First-principles data

DFT (PBEsol) predicts that Ti2CGa in P63/mmc (on the lattice of Ti2CSn) has a resistivity from phonons at 300 K (in the basal plane) of 12.10 μΩ cm, a resistivity from phonons at 300 K (along c) of 58.04 μΩ cm, an electron-phonon coupling constant λ of 0.180 and an electrons' mean free path at 300 K of 11.36 nm.
DFT (PBEsol) gives CaNi2P2 in I4/mmm a resistivity from phonons at 300 K (in the basal plane) of 16.51 μΩ cm, a resistivity from phonons at 300 K (along c) of 8.233 μΩ cm, an electron-phonon coupling constant λ of 0.251 and an electrons' mean free path at 300 K of 10.98 nm.
DFT (PBEsol) gives VTa2CN2 in P3m1 (same cell size and shape as Ta2NbCN2) a resistivity from phonons at 300 K (in the basal plane) of 21.50 μΩ cm, a resistivity from phonons at 300 K (along c) of 262.9 μΩ cm, an electron-phonon coupling constant λ of 0.340 and an electrons' mean free path at 300 K of 4.436 nm.
DFT (PBEsol) predicts that ordered Hf0.25Zr0.75C in P4/mmm has a resistivity from phonons at 300 K (in the basal plane) of 17.38 μΩ cm, a resistivity from phonons at 300 K (along c) of 16.51 μΩ cm, an electron-phonon coupling constant λ of 0.178 and an electrons' mean free path at 300 K of 21.98 nm.
Measurements on unstrained AuGa2 (Fm-3m) find a resistivity of 13 μΩ cm (295 K, quoted from Jan et al.). Measurements on unstrained AuGa2 (fluorite, Fm-3m) find an electron–phonon coupling constant of 0.442 (single crystal, by McMillan's formula, from measured Tc, assuming mu* = 0.1). DFT (PBEsol) gives AuGa2 in Fm-3m (+1.5% uniaxial strain along [001]) a resistivity from phonons at 300 K (in the basal plane) of 9.785 μΩ cm, a resistivity from phonons at 300 K (along c) of 9.281 μΩ cm, an electron-phonon coupling constant λ of 0.518 and an electrons' mean free path at 300 K of 11.40 nm.
Experimentally, unstrained VB2 (AlB2 type, P6/mmm) has a resistivity of 23 μΩ cm. Experimentally, unstrained VB2 (P6/mmm) has a resistivity of 13 μΩ cm (295 K, handbook value). r2SCAN meta-GGA predicts that vanadium diboride in P6/mmm (same cell size and shape as TaB2) has a resistivity from phonons at 300 K (in the basal plane) of 31.29 μΩ cm, a resistivity from phonons at 300 K (along c) of 22.67 μΩ cm, an electron-phonon coupling constant λ of 0.656 and an electrons' mean free path at 300 K of 2.995 nm.
In experiments on CaSi2 (6-layer polytype, R-3m), the resistivity is 56 μΩ cm (single crystal, 295 K). DFT (PBEsol) predicts that CaSi2 in I41/amd has a resistivity from phonons at 300 K (in the basal plane) of 23.37 μΩ cm, a resistivity from phonons at 300 K (along c) of 42.71 μΩ cm, an electron-phonon coupling constant λ of 0.417 and an electrons' mean free path at 300 K of 8.230 nm.
DFT (PBEsol) predicts that C15 Zn2Zr in Fd-3m (ε_[001] = -3%, uniaxial) has a resistivity from phonons at 300 K (in the basal plane) of 70.07 μΩ cm, a resistivity from phonons at 300 K (along c) of 71.87 μΩ cm and an electrons' mean free path at 300 K of 1.644 nm.
r2SCAN meta-GGA predicts that Ti2CN in P4/mmm has a resistivity from phonons at 300 K (in the basal plane) of 16.54 μΩ cm, a resistivity from phonons at 300 K (along c) of 14.20 μΩ cm, an electron-phonon coupling constant λ of 0.490 and an electrons' mean free path at 300 K of 6.600 nm.
DFT (PBEsol) predicts that RhAl in P3m1 has a resistivity from phonons at 300 K (in the basal plane) of 8.904 μΩ cm, a resistivity from phonons at 300 K (along c) of 29.33 μΩ cm, an electron-phonon coupling constant λ of 0.363 and an electrons' mean free path at 300 K of 7.460 nm.
r2SCAN meta-GGA gives Mo2TaCN2 in P3m1 a resistivity from phonons at 300 K (in the basal plane) of 30.75 μΩ cm, a resistivity from phonons at 300 K (along c) of 42.12 μΩ cm, an electron-phonon coupling constant λ of 0.639 and an electrons' mean free path at 300 K of 5.243 nm.
DFT (PBEsol) predicts that HfTiN2 in P4/mmm (1 + 1 superlattice) (remark: doubtful) has a resistivity from phonons at 300 K (in the basal plane) of 20.13 μΩ cm, a resistivity from phonons at 300 K (along c) of 17.11 μΩ cm and an electron-phonon coupling constant λ of 0.872.
DFT (PBEsol) predicts that Sn2CuNi in P-3m1 has a resistivity from phonons at 300 K (in the basal plane) of 5.555 μΩ cm, a resistivity from phonons at 300 K (along c) of 10.12 μΩ cm, an electron-phonon coupling constant λ of 0.275 and an electrons' mean free path at 300 K of 15.31 nm.
r2SCAN meta-GGA predicts that ZrNb2C3 in P-3m1 has a resistivity from phonons at 300 K (in the basal plane) of 28.96 μΩ cm, a resistivity from phonons at 300 K (along c) of 29.43 μΩ cm, an electron-phonon coupling constant λ of 0.728 and an electrons' mean free path at 300 K of 4.300 nm.
Experimentally, unstrained In2Au (Fm-3m) has a resistivity of 6.3 μΩ cm (273 K) and a resistivity of 8 μΩ cm (295 K, quoted from Jan et al.). r2SCAN meta-GGA predicts that In2Au in Fm-3m (under biaxial strain of +1.6% in the (001) plane) has a resistivity from phonons at 300 K (in the basal plane) of 8.116 μΩ cm, a resistivity from phonons at 300 K (along c) of 8.741 μΩ cm, an electron-phonon coupling constant λ of 0.430 and an electrons' mean free path at 300 K of 14.31 nm.
DFT (PBEsol) gives Ti2NbC3 in P-3m1 a resistivity from phonons at 300 K (in the basal plane) of 19.60 μΩ cm, a resistivity from phonons at 300 K (along c) of 15.76 μΩ cm, an electron-phonon coupling constant λ of 0.471 and an electrons' mean free path at 300 K of 7.296 nm.
DFT (PBEsol) gives AgAl in R-3m (same cell size and shape as AlCu) a resistivity from phonons at 300 K (in the basal plane) of 4.897 μΩ cm, a resistivity from phonons at 300 K (along c) of 5.041 μΩ cm, an electron-phonon coupling constant λ of 0.254 and an electrons' mean free path at 300 K of 19.97 nm.
Experiment gives unstrained W (Im-3m) an electron–phonon coupling constant of 0.26 (femtosecond pump-probe reflectivity). Experiment gives unstrained W (bcc, Im-3m) a resistivity of 5.3 μΩ cm (296 K). DFT (PBEsol) predicts that tungsten in Im-3m ((111) plane strained biaxially by +2%, remaining dimensions unchanged) has a resistivity from phonons at 300 K (in the basal plane) of 6.258 μΩ cm, a resistivity from phonons at 300 K (along c) of 6.064 μΩ cm, an electron-phonon coupling constant λ of 0.314 and an electrons' mean free path at 300 K of 15.40 nm.
Experimentally, unstrained TiB2 (P6/mmm) has a resistivity of 6.7 μΩ cm (single crystal, 298 K, 16.5 and 90 deg orientation to growth axis) and a resistivity of 6.5 μΩ cm (single crystal, along c, 293 K). DFT (PBEsol) gives titanium diboride in P6/mmm (same cell size and shape as ZrB2) a resistivity from phonons at 300 K (in the basal plane) of 11.50 μΩ cm, a resistivity from phonons at 300 K (along c) of 14.26 μΩ cm, an electron-phonon coupling constant λ of 0.134 and an electrons' mean free path at 300 K of 22.13 nm.
Measurements on unstrained ZnY (β' (ordered beta-brass type), Pm-3m) find a resistivity of 30 μΩ cm (single crystal, 298 K, approximate value). r2SCAN meta-GGA predicts that CsCl-type ZnY (under biaxial strain of +1% in the (001) plane) has a resistivity from phonons at 300 K (in the basal plane) of 37.97 μΩ cm, a resistivity from phonons at 300 K (along c) of 44.66 μΩ cm, an electron-phonon coupling constant λ of 0.551 and an electrons' mean free path at 300 K of 3.103 nm.
Experiment gives unstrained TiC (Fm-3m) a resistivity of 60 μΩ cm (298 K) and a resistivity of 52 μΩ cm. r2SCAN meta-GGA gives rock-salt TiC in Fm-3m (-0.8% biaxial strain in the (001) plane) a resistivity from phonons at 300 K (in the basal plane) of 10.96 μΩ cm, a resistivity from phonons at 300 K (along c) of 11.61 μΩ cm, an electron-phonon coupling constant λ of 0.200 and an electrons' mean free path at 300 K of 24.32 nm.
In experiments on unstrained ScS (Fm-3m), the resistivity is 20 μΩ cm (300 K). In experiments on unstrained ScS (rocksalt, Fm-3m), the electron–phonon coupling constant is 0.61 (ceramic, by McMillan's formula, specific heat with McMillan formula). DFT (PBEsol) predicts that NaCl-type scandium monosulfide (ε_[001] = +0.8%, uniaxial) has a resistivity from phonons at 300 K (in the basal plane) of 28.27 μΩ cm, a resistivity from phonons at 300 K (along c) of 31.79 μΩ cm, an electron-phonon coupling constant λ of 0.819 and an electrons' mean free path at 300 K of 2.981 nm.
In experiments on Ti (P63/mmc), the resistivity is 45.35 μΩ cm (single crystal, in the basal plane, 273 K), the resistivity is 48 μΩ cm (single crystal, along c, 273 K) and the electron–phonon coupling constant is 0.38 (by McMillan's formula, from Tc and Debye temperature, mu* = 0.13). DFT (PBEsol) predicts that α-titanium in P6_3/mmc has a resistivity from phonons at 300 K (in the basal plane) of 51.44 μΩ cm, a resistivity from phonons at 300 K (along c) of 49.49 μΩ cm, an electron-phonon coupling constant λ of 0.630 and an electrons' mean free path at 300 K of 2.576 nm.
DFT (PBEsol) predicts that PdNa2H2 in I4/mmm has a resistivity from phonons at 300 K (in the basal plane) of 12.54 μΩ cm, a resistivity from phonons at 300 K (along c) of 208.7 μΩ cm, an electron-phonon coupling constant λ of 0.136 and an electrons' mean free path at 300 K of 31.07 nm.